Computed values

Within PBEsol, ordered Cd₀.₅Zn₀.₅Se (R3m, No. 160) (using the MgZnSe₂ cell parameters) is found to have a lowest optical phonon at the zone centre (negative if imaginary) of 36.15 cm⁻¹.
Within PBEsol, CoRuAl2 (P4/mmm) (1 + 1 superlattice) is found to have a resistivity at 300 K of 9.5 μΩ cm.
Rb₂TlInH₄ (Pmc2₁, No. 26) was studied in HSE06, where its volume equals 24.4 Å³ per atom.
Within HSE06, HgP₂ (Pna2₁, No. 33) is found to have a theoretical least direct gap of 2.10 eV.
Rb₂NiFeO₄ (I4̄, No. 82) was studied in r²SCAN+U, where its energy of formation equals -1.48 eV per atom.
Within GFN1-xTB (tight binding), WMo3S8 (Imm2) (remark: doubtful: it relaxed to a cell whose proportions differ from the given one's by over 8%) is found to have a lowest optical phonon at the zone centre (negative if imaginary) of 21.62 cm⁻¹.
Within PBE force theorem, LiCuFe₂Se₄ (Pc, No. 7) (transition: Curie) is found to have a Curie-Weiss temperature by the force theorem of -1286 K and a magnon bandwidth by the force theorem of 234 meV.
Within r2SCAN, CuCrS₂ (R3m, No. 160) is found to have a volume of 16.3 Å³ per atom. Measurements on it find a volume of 16.35 Å³/atom (300 K, diffraction).
Hf9Mo3Re2 (P63/mmc) was studied in r2SCAN, where its density equals 13.56 g/cm³, its energy above competing phases equals 58 meV/atom, its cohesive energy equals 6.50 eV/atom and its states at Fermi level equals 0.85 per eV per atom.
Within r2SCAN, Li₉Ge₂B (P6/mmm, No. 191) is found to have an energy of formation of -0.13 eV per atom.
Within r2SCAN, tolovkite (IrSbS) (P2₁3, No. 198) is found to have a static permittivity of 18.8.
TiV₂O₇ (C2/m, No. 12) was studied in r2SCAN, where its density equals 2.28 g/cm³, its energy above competing phases equals 23 meV/atom and its cohesive energy equals 6.12 eV/atom.